First-principles data

Within r2SCAN, Mg3InSn2 [C2/c] is found to have a principal EFG component V$_{zz}$ at the In site of -8.45 ×10²¹ V/m², an asymmetry parameter η of the In EFG tensor of 0.61, an absolute value of the nuclear quadrupole coupling constant of indium of 158 MHz, a highest In NQR frequency of 25.5 MHz, a principal EFG component V$_{zz}$ at the Sn site of 14.9 ×10²¹ V/m² and an asymmetry parameter η of the Sn EFG tensor of 0.20. Within r2SCAN, rhombohedral Sc$_{4}$Ni$_{2}$Cu [No. 166] is found to have a lightness (L*) of 69, an a* of 4, a yellowness (b*) of -2 and a chroma (C*$_{ab}$) of 5. Within SevenNet-l3i5 (machine-learned potential), tetragonal TiGa$_{2}$Al [No. 119] is found to have a heat of formation of -0.44 eV/atom. Free holes in monoclinic HgCdO$_{2}$ [No. 12] was studied in r2SCAN + SOC (remark: The undoped crystal's own electrons and holes change the coefficient by 10 μV/K or more up to 10¹⁸ per cm³ at 900 K, and the second set's often at heavier doping and lower temperature too. Those values hang on the gap, and on giving electrons and holes the same relaxation time. r2SCAN usually makes a gap too narrow. HSE06 gives these bands a gap of 1.97 eV), where its thermoelectric power at 600 K and a carrier density of 1e+18 cm⁻³ equals 801 uV/K, its thermoelectric power at 600 K and a carrier density of 1e+19 cm⁻³ equals 604 uV/K, its thermoelectric power at 600 K and a carrier density of 1e+20 cm⁻³ equals 406 uV/K and its thermoelectric power at 600 K and a carrier density of 1e+21 cm⁻³ equals 212 uV/K. hexagonal Ba$_{3}$Y [No. 187] was studied in PBEsol, where its frequency of the lowest Γ-point optical mode (negative values denote imaginary frequencies) equals 25.17 cm^-1, its e-ph resistivity at room temperature (I ∥ ab) equals 89.16 μΩ cm, its phonon-limited resistivity along the c axis at room temperature equals 141.6 μΩ cm, its electron-phonon interaction constant lambda equals 0.454 and its electronic mean free path at room temperature equals 2.859 nm. Mn2IrGa [P4/mmm] was studied in r2SCAN + SOC, where its Mn orbital moment for magnetization along the c axis equals 0.031 Bohr magnetons. Ba2Mg4InGa3 [P-4m2] was studied in r2SCAN, where its incompressibility equals 38 GPa. Within r2SCAN+rVV10, Fm-3m K2Pt(110) on P21/c As2Se3(010) is found to have a work of separation W$_{sep}$ of 0.746 J/m², a shortest nearest-neighbour distance across the interface of 2.36 Å and an interfacial dipole shift of -1.98 eV. Within r2SCAN, orthorhombic barium monosilicide [No. 62] is found to have a Ba 5d PDOS at E$_{F}$ (states/eV/Ba atom) of 0.23 and a Si 3p PDOS at E$_{F}$ (states/eV/Si atom) of 0.087. tetragonal AgCuCdSnTe$_{4}$ [No. 82] was studied in r2SCAN+rVV10, where its incompressibility equals 48 GPa. rhombohedral KBa$_{2}$IO$_{6}$ [No. 148] was studied in r2SCAN, where its electron effective mass m* equals 0.66 m_e. Within r2SCAN, monoclinic Zr$_{2}$GaSb [No. 11] is found to have a Zr 4d PDOS at E$_{F}$ (states/eV/Zr atom) of 0.56, a Ga 4s PDOS at E$_{F}$ (states/eV/Ga atom) of 0.010, a Ga 4p PDOS at E$_{F}$ (states/eV/Ga atom) of 0.099, a Sb 5s PDOS at E$_{F}$ (states/eV/Sb atom) of 0.008 and a Sb 5p PDOS at E$_{F}$ (states/eV/Sb atom) of 0.085. Within r2SCAN, monoclinic Sr$_{3}$Au$_{4}$Si$_{2}$ [No. 12] is found to have a plasma frequency of 2.91 eV, an RMS Fermi velocity of 4.29 ×10⁵ m/s, a bulk resistivity × electron mean free path of 30.4 ×10⁻¹⁶ Ω m², a minimum plasma frequency of 1.23 eV, a maximum plasma frequency of 4.28 eV and an electrical resistivity times electron mean free path (ρ·λ) for transport along the best axis of 14.7 ×10⁻¹⁶ Ω m². Within r2SCAN with HSE06 band edges, PdGe deposited on AlAs(110) (remark: this method failed a lab check: a barrier's change between two contacts on one III–V crystal; this method failed a lab check: a barrier's change between two nitrides or other such compounds on Si or Ge) is found to have an n-SBH of 0.96 eV and a p-SBH of 1.04 eV. Within r2SCAN + SOC, n-type carriers in triclinic InGa$_{7}$O$_{12}$ [No. 2] is found to have a thermoelectric power at 900 K and a carrier density of 1e+18 cm⁻³ of -463 uV/K, a thermoelectric power at 900 K and a carrier density of 1e+19 cm⁻³ of -268 uV/K and a thermoelectric power at 900 K and a carrier density of 1e+20 cm⁻³ of -104 uV/K. Cd3Hg5Te8 [R3m] was studied in PBEsol+D3(BJ), where its V/N equals 33.5 Å³/atom. orthorhombic Sr$_{3}$Ca$_{4}$Au$_{4}$ [No. 71] was studied in r2SCAN, where its principal EFG component V$_{zz}$ at the Ca site equals 0.65 ×10²¹ V/m², its asymmetry parameter η of the Ca EFG tensor equals 0.41, its absolute value of the nuclear quadrupole coupling constant of calcium equals 0.641 MHz and its highest Ca NQR frequency equals 0.135 MHz. trigonal Sr$_{3}$Bi$_{2}$Al$_{2}$O$_{3}$ [No. 143] was studied in r2SCANh, where its heat of formation equals -2.13 eV/atom. Within r2SCAN, orthorhombic Rh$_{2}$CuZn$_{8}$ [No. 71] is found to have a resistivity × MFP, worst axis of 27.1 ×10⁻¹⁶ Ω m². Within r2SCAN, orthorhombic Y$_{3}$AuZn$_{3}$ [No. 44] is found to have a magnetization of 0.059 T and a DOS spin polarization at E$_{F}$ of 17 %. monoclinic C$_{16}$H$_{14}$MnN$_{8}$ [No. 14] was studied in r2SCAN+rVV10, where its elastic stiffness C46 equals 0.9 GPa. Fe$_{59}$Hf$_{9}$B$_{32}$ glass (at.%) was studied in r2SCAN (remark: a learned potential made the glass; this method failed its lab check), where its lattice thermal conductivity κ$_{L}$ at room temperature equals 0.66 W/(m·K). Within r2SCAN, orthorhombic ZrTiCo (112) [No. 62] (non-spin-polarized) is found to have an E$_{surf}$ of 2.05 J/m². Within r2SCAN, monoclinic YScHf$_{2}$P$_{4}$ [No. 10] is found to have a mean imaginary part of the interband dielectric function from 800 to 2500 nm of 6.7. a film of ZnSb(010) (Pbca) on CuGaS$_{2}$(103) (I$\bar{4}$2d) was studied in r2SCAN+rVV10, where its work of separation W$_{sep}$ equals 0.977 J/m², its shortest nearest-neighbour distance across the interface equals 2.30 Å and its interfacial dipole shift equals -1.23 eV. rhombohedral InCrF$_{6}$ [No. 148] was studied in r2SCAN+U, where its elastic stiffness C11 equals 61.1 GPa, its elastic stiffness C12 equals -10.1 GPa, its elastic stiffness C13 equals 30.0 GPa, its elastic stiffness C33 equals 95.6 GPa, its elastic stiffness C44 equals 54.2 GPa and its elastic stiffness C14 equals -25.3 GPa. Within r2SCAN, monoclinic HfTi$_{2}$TaN$_{4}$ [No. 12] is found to have a net magnetic moment μ of 0.00 μB per atom. double perovskite Ba$_{2}$ScTaO$_{6}$ [No. 225] was studied in r2SCAN, where its α$_{e}$ equals 2.32, its electron polaron binding energy equals 176 meV, its electron effective mass including polaronic renormalisation equals 1.1 m_e, its hole Fröhlich coupling constant equals 3.77, its hole polaron binding energy equals 293 meV and its m$_{pol}$ (holes) equals 5.1 m_e. Experimentally, Ca (Fm-3m) has a volume of 43.34 Å³/atom (diffraction). Within vdW-DF2, fcc calcium is found to have a V/N of 41.2 Å³/atom. Within r2SCAN+rVV10, from the Fermi surface, BaBi3 [Pm-3m] is found to have an average plasma frequency of 6.28 eV. Within r2SCAN+rVV10, monoclinic InSbS$_{2}$ [No. 8] is found to have an incompressibility of 30 GPa. trigonal SrCaCu$_{2}$P$_{2}$ [No. 164] was studied in HSE06, where its computed smallest direct band-gap energy E$_{g}$,dir equals 1.15 eV, its computed fundamental gap including spin–orbit effects equals 0.38 eV and its computed SOC-corrected minimum direct gap equals 1.14 eV.